Calculations on Ru2Ga2Ge (space group P-3m1) with PBEsol+DMFT yield an electronic heat capacity coefficient γ of 6.740 mJ/(mol K²).

Calculations on ThSn2N (space group P4/nmm, tetragonal) with r2SCAN+rVV10, harmonic yield a ratio of the lowest phonon gap's upper edge to its lower (1 if there is no gap) by r2SCAN of 1.65, a zero-point energy by r2SCAN of 34.3 meV per atom and a vibrational entropy at 298 K by r2SCAN of 148.4 J/(mol K).

Calculations on LaHfSbO6 (space group P-31c, trigonal) with DFT (r2SCAN) yield a vibrational entropy (50 K) of 17.1 J/(mol K), a vibrational entropy (100 K) of 54.0 J/(mol K), a vibrational entropy (200 K) of 126.9 J/(mol K), a vibrational entropy (298 K) of 189.0 J/(mol K), a vibrational entropy (600 K) of 324.9 J/(mol K) and a vibrational entropy (1000 K) of 433.8 J/(mol K).

With DFT (r2SCAN), we obtain for YSc4Mg (space group P4/mmm, tetragonal) an energy above hull of 76 meV/atom, a cohesive energy of 3.62 eV/atom, a states at Fermi level of 0.91 per eV per atom, an unenhanced Sommerfeld coefficient of 12.90 mJ/(mol K²) and a density of 3.13 g/cm³.

Calculations on PdSc6Se3S2 (space group C2/m, monoclinic) with DFT (r2SCAN) yield an energy above hull of 75 meV/atom, a cohesive energy of 5.21 eV/atom, a states at Fermi level of 0.50 per eV per atom, an unenhanced Sommerfeld coefficient of 14.2 mJ/(mol K²) and a density of 4.81 g/cm³.

Calculations on a-Hf0.82Mg0.1La0.08O1.86 with r2SCAN+rVV10 (remark: a learned potential made the glass) yield a vibrational entropy at 300 K of 2.47 k_B per atom and a zero-point energy of 66.6 meV/atom.

With PBEsol+DMFT, we obtain for CuNi5Zn2 (space group I4/mmm, tetragonal) (lattice fixed to that of CuNi5Al2) an electronic heat capacity coefficient γ of 42.248 mJ/(mol K²).

Calculations on LuSn2 (space group Cmcm, orthorhombic) with DFT (r2SCAN) yield a vibrational entropy (50 K) of 22.5 J/(mol K), a vibrational entropy (100 K) of 58.8 J/(mol K), a vibrational entropy (200 K) of 105.6 J/(mol K), a vibrational entropy (298 K) of 134.4 J/(mol K), a vibrational entropy (600 K) of 186.3 J/(mol K) and a vibrational entropy (1000 K) of 224.4 J/(mol K).

With a learned potential, quasi-harmonic to first order, at constant pressure, without any electrons' part, on a structure that the potential relaxed and DFT didn't, we obtain for SrCu4Zn2 (space group Pnma) a heat capacity at constant pressure at 300 K by a learned potential of 174.3 J/(mol K).

Calculations on aluminum arsenide (AlAs) with DFT-PBEsol yield a mean linear thermal expansion coefficient at 300 K of 3.803 10⁻⁶/K, a mean Grüneisen parameter at 300 K of 0.516, a heat capacity at constant pressure at 300 K of 44.22 J/(mol K) and an entropy at 298.15 K of 55.48 J/(mol K). When it is measured, the linear thermal expansion coefficient is 5.2 10⁻⁶/K (300 K), the Grüneisen parameter is 0.66 (high-temperature value, thermal expansion), the heat capacity is 10.95 cal/(mol K) (298 K) and the standard entropy is 60.2 J/(mol K) (cubic, 298 K).

Calculations on PdBiSb (space group P2_13, cubic) with DFT (r2SCAN) yield an energy above hull of 25 meV/atom, a cohesive energy of 3.24 eV/atom, a states at Fermi level of 0.35 per eV per atom, an unenhanced Sommerfeld coefficient of 2.46 mJ/(mol K²), a density of 9.86 g/cm³ and a formation energy with spin-orbit coupling of -0.236 eV/atom.

With DFT (r2SCAN), we obtain for Nb2W3B2 (space group C2/m) an energy above hull of 106 meV/atom, a cohesive energy of 7.41 eV/atom, a states at Fermi level of 0.34 per eV per atom, an unenhanced Sommerfeld coefficient of 5.60 mJ/(mol K²), a density of 13.3 g/cm³ and a formation energy with spin-orbit coupling of -0.380 eV/atom.

With DFT (r2SCAN), we obtain for La2Pd3AgZn4 (space group P-4m2) an energy above hull of 42 meV/atom, a cohesive energy of 3.46 eV/atom, a states at Fermi level of 0.51 per eV per atom, an unenhanced Sommerfeld coefficient of 11.9 mJ/(mol K²) and a density of 8.16 g/cm³.

With DFT (r2SCAN), we obtain for Rh5Cu2GaB2 (space group P4/mbm, tetragonal) an energy above hull of 48 meV/atom, a cohesive energy of 5.34 eV/atom, a states at Fermi level of 0.50 per eV per atom, an unenhanced Sommerfeld coefficient of 11.7 mJ/(mol K²) and a density of 10.04 g/cm³.

Calculations on Mo3Cr (space group Pm-3n, cubic) with PET-OMAD-S (machine-learned potential) yield a lowest optical phonon at the zone centre (negative if imaginary) of 131.4 cm⁻¹, a mean linear thermal expansion coefficient at 300 K of 4.925 10⁻⁶/K, a mean Grüneisen parameter at 300 K of 1.431, a heat capacity at constant pressure at 300 K of 93.16 J/(mol K) and an entropy at 298.15 K of 115.28 J/(mol K).

With PET-OMAD-S (machine-learned potential), we obtain for HfSn2GeO8 (space group Cmm2) a lowest optical phonon at the zone centre (negative if imaginary) of 85.21 cm⁻¹, a mean linear thermal expansion coefficient at 300 K of 4.180 10⁻⁶/K, a mean Grüneisen parameter at 300 K of 0.923, a heat capacity at constant pressure at 300 K of 226.7 J/(mol K) and an entropy at 298.15 K of 219.1 J/(mol K).

Calculations on strontium disulfate (SrS2O7) (space group P-1, triclinic) with DFT (r2SCAN) yield an isochoric heat capacity (50 K) of 50 J/(mol K), an isochoric heat capacity (100 K) of 85 J/(mol K), an isochoric heat capacity (200 K) of 130 J/(mol K), an isochoric heat capacity (298 K) of 162 J/(mol K), an isochoric heat capacity (600 K) of 211 J/(mol K) and an isochoric heat capacity (1000 K) of 233 J/(mol K).

With DFT (r2SCAN), we obtain for LaY5Mg6 (space group Cmmm, orthorhombic) an energy above hull of 6 meV/atom, a cohesive energy of 3.01 eV/atom, a states at Fermi level of 1.11 per eV per atom, an unenhanced Sommerfeld coefficient of 31.4 mJ/(mol K²) and a density of 3.56 g/cm³.

Calculations on FeSeS (space group Pmn21) with r2SCAN+rVV10, quasi-harmonic to first order, at constant pressure, with the electrons' part, if any yield a heat capacity at constant pressure at 300 K by r2SCAN of 65.4 J/(mol K).

Calculations on BaCu2Se2 (space group Pnma, orthorhombic) with r2SCAN, harmonic, at constant volume yield a harmonic heat capacity at 298 K by r2SCAN of 121.0 J/(mol K).

Calculations on NiCu8 (space group I4/mmm, tetragonal) with PBEsol+DMFT yield an electronic heat capacity coefficient γ of 7.983 mJ/(mol K²).

With DFT (r2SCAN), we obtain for potassium pentafluoroaluminate (K2AlF5) (space group P4/mmm, tetragonal) a vibrational entropy (50 K) of 22.4 J/(mol K), a vibrational entropy (100 K) of 68.0 J/(mol K), a vibrational entropy (200 K) of 148.0 J/(mol K), a vibrational entropy (298 K) of 210.4 J/(mol K), a vibrational entropy (600 K) of 336.0 J/(mol K) and a vibrational entropy (1000 K) of 435.2 J/(mol K).

With DFT (r2SCAN), we obtain for Fe3CoAs4 (space group Pm, monoclinic) an energy above hull of 61 meV/atom, a cohesive energy of 3.89 eV/atom, a states at Fermi level of 0.34 per eV per atom, an unenhanced Sommerfeld coefficient of 6.48 mJ/(mol K²) and a density of 7.87 g/cm³.

With DFT (r2SCAN), we obtain for co-substituted Pd2Al (Cu on 2/16 Pd sites, Sb on 2/8 Al sites) a volume change on forming from the elements of -8.86 %, a heat of formation of -0.680 eV/atom and an energy above competing phases of 0.022 eV/atom.

Calculations on SrNiCmO4 (space group I4mm, tetragonal) with r2SCAN+U yield an energy above hull of 18 meV/atom, a states at Fermi level of 0.14 per eV per atom, an unenhanced Sommerfeld coefficient of 0.40 ×10⁻⁴ k_B/K per atom, a density of 8.63 g/cm³, a net moment of 8 μB per formula unit and a formation energy with spin-orbit coupling of -2.566 eV/atom.

Calculations on TiLi (space group P4/nmm) with PBEsol+DMFT yield an electronic heat capacity coefficient γ of 5.436 mJ/(mol K²).

With DFT (r2SCAN), we obtain for LaRhSn (space group P-62m, hexagonal) a superconducting gap of 1.2 meV, a gap spread of 35 %, a London penetration depth of 100 nm, a coherence length of 22 nm, a Sommerfeld coefficient with phonon enhancement of 14 mJ/(K² mol of formula units) and a states of both spins at Fermi level of 1.01 per eV per atom. In experiments on it, the Sommerfeld coefficient is 11.16 mJ/(mol K²) (from the heat capacity, on a single crystal).

Calculations on Cr2Rh3 (space group I4/mmm, tetragonal) with PBEsol+DMFT yield an electronic heat capacity coefficient γ of 16.430 mJ/(mol K²).

With DFT (r2SCAN), we obtain for TiMoB2 (space group Amm2, orthorhombic) an energy above hull of 0.0 meV/atom, a cohesive energy of 6.54 eV/atom, a states at Fermi level of 0.17 per eV per atom, an unenhanced Sommerfeld coefficient of 1.60 mJ/(mol K²) and a density of 6.70 g/cm³.

Calculations on lanthanum chromite (LaCrO3) (space group R-3c, rhombohedral) with r2SCAN+U yield a vibrational entropy (50 K) of 6.5 J/(mol K), a vibrational entropy (100 K) of 25.5 J/(mol K), a vibrational entropy (200 K) of 66.5 J/(mol K), a vibrational entropy (298 K) of 102.0 J/(mol K), a vibrational entropy (600 K) of 178.0 J/(mol K) and a vibrational entropy (1000 K) of 239.0 J/(mol K).

With PBEsol+DMFT, we obtain for BaRhSiO6 (space group P312, trigonal) an electronic heat capacity coefficient γ of 37.332 mJ/(mol K²).

Calculations on Gd2YMg3Rh2Cu (space group Amm2, orthorhombic) with DFT (r2SCAN) yield an energy above hull of 5 meV/atom, a cohesive energy of 4.05 eV/atom, a states at Fermi level of 0.62 per eV per atom, an unenhanced Sommerfeld coefficient of 13.23 mJ/(mol K²) and a density of 6.58 g/cm³.